Crystal & Space group & System & Method & Bulk modulus [GPa] & experimental value \\
\hline
orthorhombic BaLaAuTe$_3$ & Cmcm & - & r2SCAN+rVV10 & 39 & - \\
Li3RuO4 & P2/c & - & DFT (r2SCAN) & 100 & - \\
monoclinic FeCoAl$_2$ & P2/m & - & DFT (r2SCAN) & 148 & - \\
triclinic Na$_2$C$_6$O$_4$Br$_2$·4H$_2$O & P-1 & - & r2SCAN+rVV10 & 27 & - \\
C4H12Cu3Mo2N2O10 & P-1 & - & r2SCAN+U+rVV10 & 54 & - \\
hexagonal Mg$_2$Cr$_3$O$_8$ & P6$_3$mc & - & r2SCAN+U & 156 & - \\
orthorhombic Ir$_2$S$_3$ & Pbcn & - & DFT (r2SCAN) & 191 & - \\
triclinic Co$_2$V$_2$O$_7$ & P-1 & - & r2SCAN+U & 78 & - \\
hexagonal MnRu$_5$ & P-62m & - & DFT (r2SCAN) & 273 & - \\
tetragonal WRu$_5$Al$_4$ & P4/mmm & - & SevenNet-l3i5 (machine-learned potential) & 172 & - \\
CaMg2(PO4)2 & P-3 & - & DFT (r2SCAN) & 90 & - \\
tetragonal Hf$_2$PtCu$_3$ & P4mm & - & DFT (r2SCAN) & 162 & - \\
rhombohedral Y$_2$TeS & R-3m & - & r2SCAN+rVV10 & 81 & - \\
Pd8P2Te & C2/m & - & DFT (r2SCAN) & 143 & - \\
orthorhombic Fe$_3$Al & Immm & - & PET-OMat-S (machine-learned potential) & 130 & Fe3Al (Fm-3m): bulk modulus = 144 GPa (single crystal, single-crystal elastic constants) \\
orthorhombic Ta$_4$VRu$_3$ & Pmmm & - & DFT (r2SCAN) & 258 & - \\
cubic PuZn$_2$ & Fd-3m & - & DFT (r2SCAN) & 70 & - \\
rhombohedral Ba$_7$Al(BO$_3$)$_6$ & R-3 & - & DFT (r2SCAN) & 69 & - \\
orthorhombic LaIrSi$_2$ & Cmcm & - & DFT (r2SCAN) & 129 & - \\
monoclinic NaAgCd$_2$In$_2$S$_6$ & Pc & m/n superlattice, m = 2, n = 2 & PET-OMat-S (machine-learned potential) & 44 & - \\
trigonal Cs$_2$Zn$_2$AsP & P-3m1 & m/n superlattice, m = 2, n = 2 & DFT (PBEsol) & 36 & - \\
tetragonal Ti$_5$CoZn$_4$ & P4/mmm & - & DFT (r2SCAN) & 122 & - \\
Ru4ZnAl2Sn & P4/mmm & - & r2SCAN+rVV10 & 218 & - \\
tetragonal Sc$_4$Cu$_3$Al & P4/mmm & - & DFT (r2SCAN) & 91 & - \\